Simulation summary

DFT-r2SCAN run on HfCs₂Ge₃O₉ (P6₃/m), at 300 kelvin finished: κL along a = 1.2 W m-1 K-1, κ_lat (b axis) = 1.2 W m-1 K-1, κL,c = 1.5 W m-1 K-1
DFT-r2SCAN run on InZnON (Pmc2₁), at 300 kelvin finished: κL along a = 34 W m-1 K-1, κ_lat (b axis) = 23 W m-1 K-1, κL,c = 25 W m-1 K-1
r2SCAN+rVV10 run on MgCd2Te3 (Cc), at 300 K finished: κL = 3.5 W m-1 K-1, lattice thermal conductivity κ_pure of isotopically pure material = 3.5 W m-1 K-1, lattice thermal conductivity at a crystallite size of 100 nm = 1.6 W m-1 K-1, lattice heat diffusivity = 3.0 mm²/s, volumetric heat capacity at constant volume = 1.17 MJ/(m³ K), Cv-weighted anharmonic phonon linewidth as % of frequency = 1.8
DFT-r2SCAN run on PdSO₄ (P4₂/m), at 300 kelvin finished: κL along a = 14 W m-1 K-1, κ_lat (b axis) = 14 W m-1 K-1, κL,c = 16 W m-1 K-1
r2SCAN+rVV10 run on BaCl₂ (P-62m), at 300 kelvin finished: κL along a = 0.81 W m-1 K-1, κ_lat (b axis) = 0.81 W m-1 K-1, κL,c = 0.87 W m-1 K-1
r2SCAN+rVV10 run on BaZnCl4 (Pbcn), at 300 K finished: κL along a = 0.89 W m-1 K-1, κ_lat (b axis) = 0.58 W m-1 K-1, κL,c = 0.55 W m-1 K-1
r2SCAN+rVV10 run on Al₂MnTe₄ (I-42m), at 300 kelvin finished: κL along a = 7.7 W m-1 K-1, κ_lat (b axis) = 7.7 W m-1 K-1, κL,c = 3.9 W m-1 K-1
DFT-r2SCAN run on Ga2Si2O7 (P21/c), at 600 K finished: κL along a = 5.2 W m-1 K-1, κ_lat (b axis) = 5.2 W m-1 K-1, κL,c = 4.5 W m-1 K-1
DFT-r2SCAN run on Dy₂O₆S (C2/c), at 600 kelvin finished: κL along a = 1.5 W m-1 K-1, κ_lat (b axis) = 2.9 W m-1 K-1, κL,c = 2.6 W m-1 K-1
DFT-r2SCAN run on scheelite YLiF₄, at 300 kelvin finished: κL along a = 5.2 W m-1 K-1, κ_lat (b axis) = 5.2 W m-1 K-1, κL,c = 6.8 W m-1 K-1 [experimental value: thermal conductivity 7.2 W/(m K) (single crystal, in the basal plane), thermal conductivity 7.2 W/(m K) (along c, 300 K)]
r2SCAN+U run on FeGeB₂O₆ (P-1), at 300 kelvin finished: κL along a = 18 W m-1 K-1, κ_lat (b axis) = 18 W m-1 K-1, κL,c = 12 W m-1 K-1
DFT-r2SCAN run on Ca3InN3 (Cmcm), at 600 K finished: κL = 2.7 W m-1 K-1, lattice thermal conductivity κ_pure of isotopically pure material = 2.7 W m-1 K-1, lattice thermal conductivity at a crystallite size of 100 nm = 2.0 W m-1 K-1, lattice heat diffusivity = 1.2 mm²/s, volumetric heat capacity at constant volume = 2.32 MJ/(m³ K), Cv-weighted anharmonic phonon linewidth as % of frequency = 4.9
r2SCAN+U run on MnNiSm₂O₆ (P2₁/c), at 600 kelvin finished: κL along a = 3.4 W m-1 K-1, κ_lat (b axis) = 3.0 W m-1 K-1, κL,c = 3.7 W m-1 K-1
r2SCAN+U run on Cr₄Co₃LaO₁₂ (Im-3), at 300 kelvin finished: κL = 14 W m-1 K-1, lattice thermal conductivity κ_pure of isotopically pure material = 14 W m-1 K-1, lattice thermal conductivity at a crystallite size of 100 nm = 7.6 W m-1 K-1, lattice heat diffusivity = 4.4 mm²/s, volumetric heat capacity at constant volume = 3.08 MJ/(m³ K), Cv-weighted anharmonic phonon linewidth as % of frequency = 0.98
r2SCAN+U run on MnNiP₂O₇ (C2), at 300 kelvin finished: κL along a = 1.5 W m-1 K-1
DFT-r2SCAN run on Mg4B6O12Se (I-43m), at 300 K finished: κL = 14 W m-1 K-1, lattice thermal conductivity κ_pure of isotopically pure material = 14 W m-1 K-1, lattice thermal conductivity at a crystallite size of 100 nm = 7.4 W m-1 K-1, lattice heat diffusivity = 5.9 mm²/s, volumetric heat capacity at constant volume = 2.32 MJ/(m³ K), Cv-weighted anharmonic phonon linewidth as % of frequency = 1.0
r2SCAN+rVV10 run on Al₂Cu₂Te₃S (C2), at 600 kelvin finished: κL = 3.4 W m-1 K-1, lattice thermal conductivity κ_pure of isotopically pure material = 3.4 W m-1 K-1, lattice thermal conductivity at a crystallite size of 100 nm = 1.9 W m-1 K-1, lattice heat diffusivity = 2.1 mm²/s, volumetric heat capacity at constant volume = 1.65 MJ/(m³ K), Cv-weighted anharmonic phonon linewidth as % of frequency = 4.8
DFT-r2SCAN run on CuMgSe₂O₆ (C2/m), at 600 kelvin finished: κL = 4.3 W m-1 K-1, lattice thermal conductivity κ_pure of isotopically pure material = 4.3 W m-1 K-1, lattice thermal conductivity at a crystallite size of 100 nm = 3.3 W m-1 K-1, lattice heat diffusivity = 1.5 mm²/s, volumetric heat capacity at constant volume = 2.80 MJ/(m³ K), Cv-weighted anharmonic phonon linewidth as % of frequency = 4.5
r2SCAN+U run on MoAlO₃ (P2₁/m), at 300 kelvin finished: κL along a = 27 W m-1 K-1, κ_lat (b axis) = 44 W m-1 K-1, κL,c = 17 W m-1 K-1